First-principles data

Co2Ag3Al2 (C2/m), -0.8% biaxial strain in the (001) plane
functional: r²SCAN
average volume per atom: 14.2 Å³/atom

AgZn<sub>4</sub>Al<sub>2</sub> (No. 166)
functional: r²SCAN
imaginary dielectric function ε<sub>2</sub> (interband only) at 0.5 eV: 152
imaginary dielectric function ε<sub>2</sub> (interband only) at 0.75 eV: 111
imaginary dielectric function ε<sub>2</sub> (interband only) at 1 eV: 73
imaginary dielectric function ε<sub>2</sub> (interband only) at 1.25 eV: 62
imaginary dielectric function ε<sub>2</sub> (interband only) at 1.5 eV: 41
imaginary dielectric function ε<sub>2</sub> (interband only) at 2 eV: 19

amorphous Ge36As16Te31Se17
functional: r2SCAN+rVV10
remark: a learned potential made the glass; this method failed its lab check; its conductivities tend to be low
κ<sub>AF</sub>(600 K): 0.156 W m⁻¹ K⁻¹

Ho<sub>2</sub>Zn<sub>17</sub>(01-12) (No. 166), 3 Zn termination above 3 Zn and 3 Zn and, on the other side, 3 Zn termination above 3 Zn and Ho
functional: r²SCAN
average surface energy: 1.30 J m-2
average tensile surface stress (τ<sub>11</sub> + τ<sub>22</sub>)/2: 0.9 N/m

fcc Au(111) on cubic Lu<sub>2</sub>O<sub>3</sub>(100), fit 3
functional: r2SCAN+rVV10
minimum interfacial distance: 2.11 Å
interface dipole barrier: 1.33 eV

3R-tungsten disulfide, +4.5% shear strain between [1-100] and [11-20]
functional: LDA (VWN)
calculated minimum direct energy gap: 1.807 eV
observed: unstrained WS2 (3R, R3m): smallest direct gap 2.06 eV (77 K, A exciton transition energy, exciton binding not added)

Mg11Al2O2(NH)2(CN2)9Cl2 (P-3m1)
functional: r2SCAN+rVV10
volumetric mass density: 2.54 g cm⁻³
ΔE vs. competing phases: 71 meV per atom
cohesion energy: 5.32 eV per atom

Rb<sub>2</sub>CdO<sub>2</sub> (No. 60)
functional: PBEsol+D3
calculated band-gap energy: 1.32 eV

amorphous Si95Zr5 oxide
functional: r2SCAN+rVV10
remark: a learned potential made the glass; this method failed its lab check; its conductivities tend to be low
Allen–Feldman (AF) thermal conductivity at T = 300 K: 0.883 W m⁻¹ K⁻¹
thermal diffusivity D at T = 300 K: 0.533 mm²/s

K<sub>2</sub>ZnSiTe<sub>4</sub> (No. 121)
functional: r2SCAN+rVV10
modulus of rigidity (G): 14.9 GPa
tensile modulus: 36.9 GPa
Poisson's coefficient ν: 0.24
volumetric mass density: 4.56 g cm⁻³
bulk modulus B: 23.2 GPa
universal anisotropy factor A<sub>U</sub>: 0.35

BaMg<sub>2</sub>Pb<sub>2</sub> (No. 129)
functional: r²SCAN
D(E<sub>F</sub>) with spin-orbit interaction: 0.27 per eV per atom

Mg3RuPd2Sn3 (P-62m)
functional: r²SCAN
average volume per atom: 18.6 Å³/atom

Pb3S2Se (C2/c)
functional: GGA-PBEsol
minimum optical phonon frequency ω<sub>min</sub> at the Γ point (imaginary modes negative): 38.43 cm⁻¹

Zn<sub>3</sub>Se<sub>2</sub>S (No. 9)
functional: r2SCAN+rVV10
volumetric mass density: 5.00 g cm⁻³
ΔE vs. competing phases: 5 meV per atom
cohesion energy: 3.13 eV per atom

La3Ir2Pt2Ge4 (Immm)
functional: r²SCAN
real dielectric function ε<sub>1</sub>(633 nm): 4.3
ε<sub>2</sub> at 633 nm: 13

RbAg<sub>2</sub>SbS<sub>4</sub> (No. 154)
functional: r2SCAN+rVV10
electric field gradient V<sub>zz</sub> at Rb: 2.13 ×10²¹ V/m²
rubidium electric field gradient (EFG) asymmetry parameter: 0.10
magnitude of the Rb quadrupole coupling constant: 6.89 MHz
highest ν<sub>NQR</sub>(Rb): 3.45 MHz
electric field gradient V<sub>zz</sub> at Ag: -9.91 ×10²¹ V/m²
silver electric field gradient (EFG) asymmetry parameter: 0.41

AgTaO(SeO<sub>3</sub>)<sub>2</sub> (No. 63)
functional: HSE
calculated band-gap energy: 3.70 eV
observed: band gap 3.55 eV (powder, 295 K, diffuse reflectance)

Cu<sub>2</sub>MoSe<sub>4</sub> (No. 121)
functional: r2SCAN+rVV10 shifted to the HSE06 gap
calculated absorption onset energy minus bandgap: 0.29 eV
direct absorption onset at α = 10 μm⁻¹: 2.14 eV
α<sub>dir</sub>(589 nm): 4.6 per μm
ideal PCE at 0.5 μm absorber thickness (direct transitions only): 21.1 %

MgCdMnTe<sub>3</sub> (No. 156)
functional: r2SCAN+rVV10
formation energy relative to the convex hull: 17 meV per atom
cohesion energy: 3.04 eV per atom
volumetric mass density: 4.82 g cm⁻³
formation energy E<sub>f</sub> calculated with spin–orbit coupling (SOC): -0.679 eV per atom

FeIrPt₆ (I4/mmm, tetragonal)
functional: r²SCAN
E<sub>f</sub>: -0.15 eV per atom

rutile nickel(II) fluoride(1 0 1) (No. 136), F termination above Ni
functional: r2SCAN+U
vertical relaxation of surface fluorine (negative towards the centre of the slab): -0.06 Å

Cu<sub>3</sub>NbSeS<sub>3</sub> (No. 160)
functional: r2SCAN + SOC
intrinsic Seebeck coefficient at 900 K with DOS scattering: 216 μV K⁻¹

V<sub>2</sub>IrB<sub>2</sub> (No. 58)
functional: r²SCAN
calculated energy gap including spin-orbit interaction: 0.00 eV

K<sub>3</sub>CeAc<sub>2</sub>O<sub>6</sub> (No. 12)
functional: r2SCAN+U
absolute local spin moment on Ce including SOC: 0.92 μB
total spin moment (SOC included): 0.99 μB per formula unit